First-principles data

Crystal & Space group & System & Method & Remark & Result & experiment \\
\hline
Cmcm VB(111) on R-3m PdCoO2(01-12) & - & - & r2SCAN+rVV10 & - & separation work 3.10 J m⁻²; minimum distance across the interface d_min 1.46 Å; contact potential difference (CPD) -0.32 eV & - \\
AlHg2CuS4 & I-42m, No. 121 & - & the study of doping limits (r2SCAN, against HSE06's band edges) & - & Fermi-level limit for hole doping, measured upward from the top of the valence band 0.54 eV; E_C − E_F at the n-type doping limit 0.165 eV & - \\
Rb2WI2Cl4 & I4/mmm & - & r2SCAN+U+rVV10 & - & T_N 21 K; T_MFA 28 K; θ_CW -28 K; width of the magnon spectrum 7.1 meV; maximum spin-wave velocity 5.8 km s⁻¹; slowest magnon speed 4.0 km s⁻¹ & - \\
NiPt2CoFe2 & P4mm, No. 99 & - & MACE-MPA-0 (machine-learned potential) & - & lowest zone-center optical phonon frequency (negative if imaginary) 68.02 1/cm & - \\
Ti3SiC2 MAX phase & - & - & LAK & - & net spin moment 0.0 Bohr magnetons per atom & - \\
Mg2Pd3P & R-3m & - & r2SCAN & - & formation enthalpy -0.6 eV per atom & - \\
delafossite YCuO2 & R-3m & electrons & r2SCAN with spin–orbit coupling & - & thermoelectric power (TEP) at 600 K with doping of 1e+18 per cubic centimetre -654 μV K⁻¹; thermoelectric power (TEP) at 600 K with doping of 1e+19 per cubic centimetre -456 μV K⁻¹; thermoelectric power (TEP) at 600 K with doping of 1e+20 per cubic centimetre -264 μV K⁻¹; thermoelectric power (TEP) at 600 K with doping of 1e+21 per cubic centimetre -108 μV K⁻¹ & - \\
Nb2SiTe4 & P2_1/c, No. 14 & temperature: 300 & Boltzmann equation in r2SCAN+rVV10 & - & direction-averaged lattice contribution to the thermal conductivity at 300 K from Boltzmann transport theory at the r2SCAN level 12.49 W/(m K); smallest principal value of the lattice thermal conductivity tensor at 300 K from the Boltzmann transport equation with r²SCAN 1.58 W/(m K); lattice thermal conductivity anisotropy κ_max/κ_min at 300 K (dispersion-corrected r2SCAN) 11.8; mean fractional phonon linewidth ⟨Γ/ω⟩ at T = 300 K from vdW-corrected r²SCAN 0.7 %; off-diagonal fraction κ_OD/κ_L at 300 K (BTE, r2SCAN) 1.00 % & - \\
Zr5O2 & C2/c & - & r2SCAN & - & 44 component of the elastic stiffness tensor in Voigt notation 91.0 GPa; 55 component of the elastic stiffness tensor in Voigt notation 84.1 GPa; 66 component of the elastic stiffness tensor in Voigt notation 63.3 GPa; 15 component of the elastic stiffness tensor in Voigt notation 1.2 GPa; 25 component of the elastic stiffness tensor in Voigt notation 3.2 GPa; 35 component of the elastic stiffness tensor in Voigt notation -7.0 GPa & - \\
Sc8As4Se3 & C2/m, No. 12 & (001) surface plane, terminated by Sc4As3 over Sc4AsSe3 & r2SCAN & - & work function 3.5 eV & - \\
Zn2Ni6C & Fm-3m, No. 225 & - & r2SCAN & - & shear modulus μ 83.3 GPa; Young's modulus 220 GPa; Poisson ratio 0.32; calculated density 8.71 g/cc; hydrostatic bulk modulus 207 GPa; universal anisotropic index 0.52 & - \\
I41/a NbO2(100) on P63/mmc AgCoO2(10-12) & - & - & r2SCAN+rVV10 & - & separation work 2.08 J m⁻²; minimum distance across the interface d_min 1.87 Å; interface dipole (ID) -0.737 eV & - \\
K2UPuN4 & P2/m & - & r2SCAN & - & modulus of the Pu atomic spin moment with SO coupling 3.43 μ_B; net spin magnetic moment including spin–orbit interaction 3.82 μB per formula unit & - \\
AlCaF6 & Fm-3m, No. 225 & (001) surface plane, film thickness 4.0 Å & PBEsol & - & density of states within about 0.2 eV of the Fermi energy 1.651 states/eV per atom & - \\
Rh7Hf4Si6 & Im-3m, No. 229 & - & r2SCAN & metallic, and in good metals electrons carry most of the heat & ratio of bulk modulus to shear modulus 1.97; longitudinal elastic wave velocity (v_l) 5.78 km s⁻¹; shear wave velocity 3.18 km s⁻¹; mean sound velocity v_m 3.54 km s⁻¹; Debye temperature θ_D 427 K; glass limit of κ_lat 1.1 W/(m K) & - \\
Cu3IrZr4 & R-3m, No. 166 & - & r2SCAN & - & shear modulus μ 38.4 GPa; Young's modulus 106 GPa; Poisson ratio 0.37; calculated density 8.89 g/cc; hydrostatic bulk modulus 140 GPa; universal anisotropic index 0.54 & - \\
Ti4Ni15Cu & P4/mmm & - & r2SCAN & - & average net Bader charge per Ti atom 1.45 e; average net Bader charge per Ni atom -0.39 e; average net Bader charge per Cu atom 0.02 e & - \\
Mg4Y3La & P4/mmm, No. 123 & - & r2SCAN & - & worst-axis resistivity scaling figure of merit ρ_0 × λ 23.6 ×10⁻¹⁶ Ω m²; degree of transport spin polarisation 5 % & - \\
C12H10MgO5S & C2/c, No. 15 & N substitutional on O, at (0.02, 0.24, 0.97), Wyckoff 8f, μ_i from equilibrium with the crystal's decomposition phases & r2SCAN+rVV10 with HSE06 band edges & - & formation energy (E_F = E_g/2) 2.71 eV & - \\
CuCo2Sc6 & Immm, No. 71 & - & r2SCAN & - & shear modulus μ 28.9 GPa; Young's modulus 76.7 GPa; Poisson ratio 0.33; calculated density 4.37 g/cc; hydrostatic bulk modulus 74.5 GPa; universal anisotropic index 0.14 & - \\
Fe2Sc2B2C & C2/m, No. 12 & - & r2SCAN & - & electric field gradient (EFG) V_zz at boron nuclei -1.19 ×10²¹ V/m²; boron electric field gradient (EFG) asymmetry parameter 0.95; absolute value of eQV_zz/h at the boron nucleus 1.16 MHz; highest ν_NQR(B) 0.665 MHz; electric field gradient (EFG) V_zz at carbon nuclei -2.32 ×10²¹ V/m²; carbon electric field gradient (EFG) asymmetry parameter 0.68 & - \\
InCsS2 & I-4m2, No. 119 & - & HSE06 & - & formation enthalpy -1.0 eV per atom & - \\
Ni2CdMn & I4/mmm, No. 139 & - & HSE12s & - & density of states within about 0.4 eV of the Fermi energy 0.226 states/eV per atom; maximum spin magnetic moment on a single atom 4.445 μ_B & - \\
GaRh2BaAs & I4mm, No. 107 & -0.5% equibiaxial strain in (100) & PBEsol & - & lowest zone-center optical phonon frequency (negative if imaginary) 96.38 1/cm & - \\
BaSrO2 & R-3m & O vacancy & DD-RSH-CAM & further charges may be stable & double donor level (2+/1+) above E_v 3.44 eV; double donor level (2+/1+) below E_c 1.94 eV; donor level (1+/0) above E_v 4.88 eV; donor ionization energy (1+/0) 0.50 eV & - \\
η-carbide-type Fe3W3N & - & (100) surface plane, terminated by Fe2N (out of Fe2N2) over 2 Fe & r2SCAN & - & work function 4.3 eV & - \\
zinc blende AlP & F-43m, No. 216 & +3% biaxial (111) strain at constant perpendicular cell length & PBEsol & - & lowest zone-center optical phonon frequency (negative if imaginary) 399.7 1/cm; average high-frequency dielectric constant 8.455; n_∞ (orientational average) 2.908; double refraction (n_e − n_o) -0.038 & unstrained AlP (F-43m): electronic permittivity = 7.54, refractive index = 3.03 (near the band gap wavelength) \\
SnZn2Ag8 & C2/m, No. 12 & - & r2SCAN & - & interband part of Im ε(ω) at a photon energy of 0.5 eV 68; interband part of Im ε(ω) at a photon energy of 0.75 eV 43; interband part of Im ε(ω) at a photon energy of 1 eV 30; interband part of Im ε(ω) at a photon energy of 1.25 eV 32; interband part of Im ε(ω) at a photon energy of 1.5 eV 26; interband part of Im ε(ω) at a photon energy of 2 eV 18 & - \\
IrCo2Zr3 & Cmmm, No. 65 & - & r2SCAN & metallic, and in good metals electrons carry most of the heat & ratio of bulk modulus to shear modulus 2.43; longitudinal elastic wave velocity (v_l) 5.06 km s⁻¹; shear wave velocity 2.61 km s⁻¹; mean sound velocity v_m 2.92 km s⁻¹; Debye temperature θ_D 338 K; glass limit of κ_lat 0.86 W/(m K) & - \\
InLa3O6 & C2/m, No. 12 & - & a learned potential, on a structure that the potential relaxed and DFT didn't & - & MLIP-relaxed volume (no DFT relaxation) 15.37 A^3/atom; ΔE_f with both energy and relaxation from an ML potential instead of DFT -3.208 eV per atom; MLP-predicted formation energy with respect to competing phases for a structure relaxed by the MLP only, without DFT 108 meV atom⁻¹ & - \\
FeCuLiO4 & Imma, No. 74 & - & r2SCAN+U & - & Cu 3d electron count per atom (filled states) 9.0; barycentre of the filled part of the Cu 3d band referenced to the valence band edge E_v -3.96 eV; Fe 3d electron count per atom (filled states) 5.6; barycentre of the filled part of the Fe 3d band referenced to the valence band edge E_v -5.51 eV; O 2p electron count per atom (filled states) 5.0; barycentre of the filled part of the O 2p band referenced to the valence band edge E_v -2.83 eV & - \\
Ga2Ti3N & P4_132, No. 213 & - & r2SCAN with the coupling to phonons & - & Sommerfeld constant γ from r2SCAN 13.58 mJ/(mol K²) & - \\